| formula | space group | system | measured | functional | remark | result |
|---|---|---|---|---|---|---|
| amorphous O$_{71.43}$Ta$_{28.57}$ | - | Re$_{\mathrm{Ta}}$ defect, averaged over sites | - | hybrid DFT (HSE06) | this method failed its lab check; a learned potential made the glass | transition level ε(+/2+) measured from the VBM 2.42 eV; transition level ε(+/2+) measured down from the CBM 2.46 eV; transition level ε(0/+) measured from the VBM 2.90 eV; transition level ε(0/+) measured down from the CBM 1.98 eV; transition level ε(−/0) measured from the VBM 3.58 eV; transition level ε(−/0) measured down from the CBM 1.30 eV |
| Rb$_{2}$TlTaO$_{4}$ | I$\bar{4}$ | - | - | DFT (r2SCAN) | - | formation energy relative to the convex hull 71 meV atom⁻¹; atomization energy per atom 5.02 eV atom⁻¹; crystallographic density D$_{x}$ 5.80 g cm⁻³; heat of formation with spin-orbit effects included -2.137 eV atom⁻¹ |
| W$_{2}$RhIr$_{2}$B$_{5}$ | Imm2 | - | - | DFT (r2SCAN) | - | first-neighbor distance r(B–B) 1.76 Å; closest Rh–B contact distance 2.17 Å; closest Ir–B contact distance 2.19 Å; closest W–B contact distance 2.21 Å |
| EuCd$_{11}$ | I4$_{1}$/amd | - | - | DFT (r2SCAN) | - | Eu 5d contribution to N(E$_{F}$) in states per eV per Eu atom 0.53; Eu 4f contribution to N(E$_{F}$) in states per eV per Eu atom 0.15; Cd 4d contribution to N(E$_{F}$) in states per eV per Cd atom 0.004 |
| Ti$_{2}$ZnGa$_{3}$ | Cmmm | (001) surface plane, terminated by a half-occupied layer of ZnGa$_{2}$ over Ti$_{2}$Ga | - | DFT (r2SCAN) | - | work function Φ 4.3 eV |
| hafnium dioxide | P4$_{2}$/nmc | +2.4% equibiaxial strain in (100) | unstrained HfO2 (P21/c): volume 11.53 Å³/atom (diffraction) | PET-MAD-S 1.6+D3(BJ) (machine-learned potential) | - | V/N 11 Å³ per atom |
| SiSSe | P2$_{1}$/c | -1% uniaxial deformation along [001] | - | LC-ωPBE | - | strong-absorption onset (α = 10 μm⁻¹) 9.163 eV; power reflection coefficient at 589 nm 9.246 %; n(589 nm) 1.874; k (589 nm) 0.000; n(193 nm) 2.074; k (193 nm) 0.000 |
| KMn$_{5}$Br$_{12}$ | C2/m | - | - | r²SCAN+U+rVV10 | - | K 3p PDOS per atom integrated over occupied states 6.0; occupied K 3p band center relative to the Fermi level -12.31 eV; Mn 3d PDOS per atom integrated over occupied states 5.2; occupied Mn 3d band center relative to the Fermi level -3.61 eV; Br 4p PDOS per atom integrated over occupied states 5.5; occupied Br 4p band center relative to the Fermi level -2.29 eV |
| MoO2F | P4/mmm | - | - | DFT (r2SCAN) | - | net magnetic moment μ 0.0 μB per atom |
| LiInMo$_{3}$O$_{8}$ | P3m1 | Li$_{\mathrm{In}}$ defect | - | r²SCAN with HSE06 band edges | further charges may be stable | transition level ε(2−/−) measured from the VBM 1.00 eV; transition level ε(2−/−) measured down from the CBM 1.68 eV |
| Gd$_{3}$CuSiS$_{7}$ | P6$_{3}$ | - | - | DFT (r2SCAN) | - | Weiss temperature θ$_{W}$ -6.0 K |
| Ca2LaAgSe4 | P2/m | - | - | hybrid DFT (HSE06) | - | electronic dielectric constant 6.00; n 2.45; linear birefringence 0.041; below-gap reflectance 0.177; electronic polarizability 31.1 Å³ per formula unit |
| MgAg6Ga8 | R-3 | - | - | DFT (r2SCAN) | - | closest Ag–Ga contact distance 2.65 Å; first-neighbor distance r(Ga–Ga) 2.66 Å; closest Mg–Ag contact distance 2.87 Å |
| WPt$_{3}$ | C2/m | (31$\bar{2}$) surface plane | - | DFT (r2SCAN) | - | work function Φ 5.3 eV |
| AgIrRh$_{4}$Ni$_{2}$Al$_{8}$ | Imm2 | - | - | DFT-PBEsol | - | D(E) averaged from about 0.4 eV below to about 0.4 eV above E$_{F}$ 0.432 states/eV per atom |
| Ba$_{2}$SrU$_{3}$N$_{8}$ | R3m | - | - | r²SCAN shifted to the HSE06 gap | - | calculated energy difference ΔE (absorption onset minus band gap) 0.24 eV; direct optical absorption onset E$_{onset}$ at 10 μm⁻¹ 3.08 eV; linear absorption coefficient (direct transitions, 589 nm) 0.00 per μm; ideal solar cell efficiency for a 0.5 μm thick absorber with direct absorption only 9.8 % |
| C$_{16}$H$_{14}$CuO$_{6}$ | P2$_{1}$/c | - | - | r²SCAN+rVV10 | - | in-plane hole effective mass 10 m_e; valence-band density-of-states effective mass 6.0 m_e; effective density of states for holes at T = 300 K 3.7e+20 cm^-3; splitting between the top valence band and the next same-spin band 0.00 eV; absolute energy difference between the majority- and minority-spin VBMs 0.32 eV |
| ZrSnSe$_{4}$ | C2/m | keeping the ZrTiSe$_{4}$ lattice | - | DFT (r2SCAN) | - | D(E) averaged from about 0.2 eV below to about 0.2 eV above E$_{F}$ 0.159 states/eV per atom |
| amorphous Si50K30P12Na8 oxide | - | - | - | r²SCAN+rVV10 | a learned potential made the glass | ε$_{∞}$ 2.19; total static dielectric constant 6.32 |
| beta-gallia | C2/m | - | - | DFT (r2SCAN) | - | hole polaron level above the VBM 1.84 eV; STH binding energy 0.677 eV |
| PtInS | Pmn2$_{1}$ | - | - | DFT (r2SCAN) | - | calculated energy band gap 0.0 eV |
| Pd$_{3}$Zn$_{2}$Al | P$\bar{3}$m1 | - | - | DFT (r2SCAN) | - | 400–700 nm absorption cross section per volume of a sphere in water in the small-particle limit 37 μm²/μm³; 700–1350 nm absorption cross section per volume of a sphere in water in the small-particle limit 1.7 μm²/μm³ |
| La$_{3}$Cu$_{2}$Sn$_{2}$ | Immm | - | - | DFT (r2SCAN) | - | K$_{0}$ 61 GPa |
| kagome iron monostannide | P6/mmm | tin 3d core state, reference: white tin, in space group 141 | - | DFT (r2SCAN) | - | BE relative to E$_{F}$ 485.02 eV; XPS binding energy shift 0.12 eV; core-level binding energy shift due to initial-state effects 0.06 eV; core-level shift due to final-state effects 0.05 eV |
| μ-Ta$_{7}$Fe$_{6}$ | - | - | - | DFT (r2SCAN) | - | avg. Bader charge (Ta) 0.48 e; avg. Bader charge (Fe) -0.56 e |
| NbSiO$_{4}$ | P1 | - | - | DFT (r2SCAN) | - | crystallographic density D$_{x}$ 3.69 g cm⁻³; E$_{compound}$ − E$_{competing}$ phases 40 meV atom⁻¹; atomization energy per atom 6.61 eV atom⁻¹; DOS at the Fermi level 0.05 per eV per atom |
| kagome-staircase nickel orthovanadate | - | (131) surface plane | - | r²SCAN+U | - | surface energy γ 1.1 J/m2 |
| Cu3Au-type CrPt$_{3}$ | - | - | - | AM05 | - | lowest Γ-point phonon frequency excluding acoustic modes (imaginary reported as negative) 126.7 cm-1 |
| Ir2TbSi2 | I4/mmm | - | - | DFT (r2SCAN) | - | K$_{0}$ 189 GPa |
| MgBeSn2As4 | I-4 | - | - | r²SCAN+SOC | The undoped crystal's own electrons and holes change the coefficient by 10 μV/K or more up to 10¹⁸ per cm³ at 900 K, and the second set's often at heavier doping and lower temperature too. Those values hang on the gap, and on giving electrons and holes the same relaxation time. r2SCAN usually makes a gap too narrow. HSE06 gives these bands a gap of 1.20 eV | intrinsic S at T = 600 K (DOS scattering model) -496 μV/K; intrinsic S at T = 900 K (DOS scattering model) -347 μV/K |
| ordered Hf$_{0.25}$Zr$_{0.75}$Fe | P4/mmm | - | - | DFT (r2SCAN) | - | average volume of hafnium atoms by Bader partitioning 14.3 Å^3; average volume of zirconium atoms by Bader partitioning 14.3 Å^3; average volume of iron atoms by Bader partitioning 17.6 Å^3 |
| GaAlN2 | Pmmn | -3% biaxial strain in the (100) plane | - | PET-OMat-S+D3(BJ) (machine-learned potential) | - | V/N 8 Å³ per atom |